First-principles data

compound; space group; functional; result; measured
ordered Ba0.5Sr0.5Sn0.5Ge0.5; Amm2, #38; r2SCAN; "unscreened Drude ħω_p 2.26 eV; lowest principal unscreened plasma frequency 1.44 eV; lowest plasmon frequency 10.88 eV; percentage of solar radiation absorbed by an opaque slab 61 %; VLT (10 nm film) 30 %; bandwidth of hyperbolic dispersion 0.00 eV"; -
ordered In0.5Ga0.5Sn; P4/mmm, #123; r2SCAN; "unscreened Drude ħω_p 10.00 eV; lowest principal unscreened plasma frequency 9.36 eV; lowest plasmon frequency 12.61 eV; plasmonic figure of merit −ε′/ε″ at 633 nm 1.6; percentage of solar radiation absorbed by an opaque slab 12 %; VLT (10 nm film) 11 %"; -
Mg8PdSn2; Immm, #71; r2SCAN; "unscreened Drude ħω_p 4.38 eV; lowest principal unscreened plasma frequency 3.64 eV; lowest plasmon frequency 12.11 eV; plasmonic figure of merit −ε′/ε″ at 633 nm 0.29; percentage of solar radiation absorbed by an opaque slab 33 %; VLT (10 nm film) 11 %"; -
NiSi (nickel monosilicide); C2/m, #12; r2SCAN; "unscreened Drude ħω_p 5.80 eV; lowest principal unscreened plasma frequency 5.13 eV; lowest plasmon frequency 21.02 eV; percentage of solar radiation absorbed by an opaque slab 46 %; VLT (10 nm film) 26 %; bandwidth of hyperbolic dispersion 0.00 eV"; NiSi (Pnma): plasma energy = 3.8 eV (Drude fit to optical constants)
La2PtS; R-3m, #166; r²SCAN+rVV10; "unscreened Drude ħω_p 2.60 eV; lowest principal unscreened plasma frequency 1.88 eV; lowest plasmon frequency 11.49 eV; percentage of solar radiation absorbed by an opaque slab 59 %; VLT (10 nm film) 74 %; bandwidth of hyperbolic dispersion 0.00 eV"; -
Nb2S; C2/m, #12; r2SCAN; "unscreened Drude ħω_p 2.65 eV; lowest principal unscreened plasma frequency 2.45 eV; lowest plasmon frequency 22.18 eV; percentage of solar radiation absorbed by an opaque slab 42 %; VLT (10 nm film) 22 %; bandwidth of hyperbolic dispersion 0.00 eV"; -
ScPt2Au; I4/mmm; r2SCAN; "unscreened Drude ħω_p 4.88 eV; lowest principal unscreened plasma frequency 4.44 eV; lowest plasmon frequency 11.13 eV; percentage of solar radiation absorbed by an opaque slab 46 %; VLT (10 nm film) 20 %; bandwidth of hyperbolic dispersion 0.00 eV"; -
CaLa2Cu9; R-3m, #166; r2SCAN; "unscreened Drude ħω_p 3.02 eV; lowest principal unscreened plasma frequency 2.54 eV; lowest plasmon frequency 11.42 eV; plasmonic figure of merit −ε′/ε″ at 633 nm 0.72; percentage of solar radiation absorbed by an opaque slab 31 %; VLT (10 nm film) 28 %"; -
cubic monostrontium ruthenate; -; r2SCAN; "unscreened Drude ħω_p 4.11 eV; lowest plasmon frequency 1.65 eV; photon-energy span of the clear window above the plasmon 0.66 eV; percentage of solar radiation absorbed by an opaque slab 56 %; VLT (10 nm film) 87 %; average imaginary part of the interband relative permittivity (800–2500 nm) 0.74"; SrRuO3 (Pnma): plasma energy = 3.41 eV (film, Drude-Lorentz fit to ellipsometry)
Ta2IrTe6; C2/m; r²SCAN+rVV10; "unscreened Drude ħω_p 2.88 eV; lowest principal unscreened plasma frequency 1.71 eV; lowest plasmon frequency 18.74 eV; percentage of solar radiation absorbed by an opaque slab 56 %; VLT (10 nm film) 46 %; bandwidth of hyperbolic dispersion 0.00 eV"; -
MgNiSn; P4/nmm, #129; r2SCAN; "unscreened Drude ħω_p 5.70 eV; lowest principal unscreened plasma frequency 5.21 eV; lowest plasmon frequency 13.95 eV; plasmonic figure of merit −ε′/ε″ at 633 nm 0.44; percentage of solar radiation absorbed by an opaque slab 40 %; VLT (10 nm film) 51 %"; -
CaAg2Au9; R-3m, #166; r2SCAN; "unscreened Drude ħω_p 5.74 eV; lowest principal unscreened plasma frequency 5.23 eV; plasmonic figure of merit −ε′/ε″ at 633 nm 0.90; percentage of solar radiation absorbed by an opaque slab 33 %; VLT (10 nm film) 37 %; bandwidth of hyperbolic dispersion 0.00 eV"; -